Formula  Space group  System  Theory  Remark  Result  experiment
hexagonal gallium(III) sulfide  -  holes  r2SCAN+SOC  -  S (900 K, doping 1e+18 cm⁻³) 736 μV/K; S (900 K, doping 1e+19 cm⁻³) 538 μV/K; S (900 K, doping 1e+20 cm⁻³) 339 μV/K; S (900 K, doping 1e+21 cm⁻³) 141 μV/K  -
RbBe₂VF₈  R3̄  -  HSE06  -  calculated direct gap Eg^dir 3.82 eV  -
Nd₄PdO₇  P1̄  -  r2SCAN  -  modulus of hydrostatic compression 135 GPa  -
CoGe2  Cmce  -  vdW-DF2  doubtful: it includes the strain energy of another functional's geometry  formation energy per atom 0.2 eV atom⁻¹  -
cubic copper(111) on a trigonal tantalum hemicarbide (0001) substrate  -  -  r2SCAN+rVV10  -  work of separation per unit area 4.54 J m-2; minimum distance across the interface d_min 2.47 Å; ΔΦ (Cu relative to Ta₂C) -0.221 eV  -
LiYCl₄  I4₁/a  -  r2SCAN  -  effective mass of conduction electrons within the a–b plane 11 m_0; electron effective mass along the c axis 2.5 m_0  -
Si5C2Ge3  R3m  at 4 GPa  PBEsol  without LO-TO splitting  maximum zone-center phonon frequency (no LO-TO splitting) 731 cm^-1  -
strontium ye'elimite (Sr₄Al₆O₁₂(SO₄))  I4̄3m  holes  HSE06+SOC  -  S (900 K, doping 1e+18 cm⁻³) 718 μV/K; S (900 K, doping 1e+19 cm⁻³) 520 μV/K; S (900 K, doping 1e+20 cm⁻³) 323 μV/K; S (900 K, doping 1e+21 cm⁻³) 137 μV/K  -
Cu2MgSiS4  Pmn21  Cu vacancy  DD-RSH-CAM  -  (0/-) thermodynamic transition level above the valence band edge 0.21 eV; (0/-) thermodynamic transition level below the conduction band edge 3.62 eV  -
HfCo₄Ga  F4̄3m  -  r2SCAN  -  interband contribution to ε2 at 3 eV 18; interband contribution to ε2 at 5 eV 10  -
Ba₃Rh₂  R3̄  -  r2SCAN  -  electric field gradient (EFG) Vzz at rhodium nuclei -4.11 ×10²¹ V/m²; ηQ(Rh) 0.11  -
Mg₂NiIn₂  Ibam  -  r2SCAN  -  mean Bader basin volume V_Bader of Mg 8.3 Å³; mean Bader basin volume V_Bader of Ni 20.8 Å³; mean Bader basin volume V_Bader of In 32.1 Å³  -
BaCoO₂Br  Cmcm  -  HSE06  -  calculated bandgap energy 3.7 eV  -
strontium peroxide  Pnma  neutral missing O atom (VO), 4c position, (x, y, z) = (0.38, 0.25, 0.91), oxygen-rich environment  r2SCAN  -  energy of formation with atoms fixed at their unrelaxed positions 1.33 eV; total moment difference (final − initial) 0.0 μB  -
amorphous Si69Al16Ti15 oxide  -  -  r2SCAN+rVV10  a learned potential made the glass  Cahill minimum lattice thermal conductivity at 300 K 1.0 W/m·K; high-T Cahill-Watson-Pohl minimum thermal conductivity 1.2 W/m·K; vL 5.73 km/s; transverse sound velocity vt 3.37 km/s  -
Mn(VO)₂(PO₄)₂  P2₁/c  -  HSE06  -  calculated bandgap energy 3.1 eV  -
La2AlGaO6  P21/c  -  HSE06  -  B0 189 GPa  -
In₂Al₂GeTe₄  C2  -  r2SCAN+rVV10  -  B0 35 GPa  -
RbYFeBr₆  C2  -  r2SCAN+U+rVV10 shifted to the HSE06 gap  -  RI (long-wavelength limit) 1.78; optical permittivity ε_opt 3.17; RI at 589 nm 1.82; long-wavelength birefringence 0.024; birefringence Δn at 589 nm 0.029; constringence 28  -
ordered Cs₀.₂₅Rb₀.₂₅K₀.₅I  P2/m  -  HSE06+BSE  -  refractive index at 589 nm including excitonic effects 1.915  -
Ba₂YInS₅  Cmc2₁  -  r2SCAN+rVV10 shifted to the HSE06 gap  -  RI (long-wavelength limit) 2.31; optical permittivity ε_opt 5.34; RI at 589 nm 2.43; long-wavelength birefringence 0.038; birefringence Δn at 589 nm 0.048; threshold energy for direct absorption of 1 per micrometer 2.83 eV  -
BaGe3  P63/mmc  -  r2SCAN  metallic, and in good metals electrons carry most of the heat  K/μ 1.92; vl 3.30 km/s; S-wave velocity VS 1.83 km/s; mean acoustic wave velocity 2.04 km/s; characteristic Debye temperature Θ 205 K; minimum phonon thermal conductivity 0.44 W/m·K  Debye temperature = 205 K (polycrystal, calorimetric, normal-state low-temperature heat capacity)
C₂H₁₀Ce₂F₁₀N₂  C2/c  conduction-band electrons  HSE06+SOC  The electrons are so heavy that they may hop rather than move in bands, which the calculation assumes  peak thermoelectric power factor per relaxation time at 300 K 1.1 ×10¹⁰ W/(m K² s); peak thermoelectric power factor per relaxation time at 600 K 0.80 ×10¹⁰ W/(m K² s); peak thermoelectric power factor per relaxation time at 900 K 0.63 ×10¹⁰ W/(m K² s)  -
Zn₂InN  R3̄m  -  PBEsol  without LO-TO splitting  maximum zone-center phonon frequency (no LO-TO splitting) 335 cm^-1  -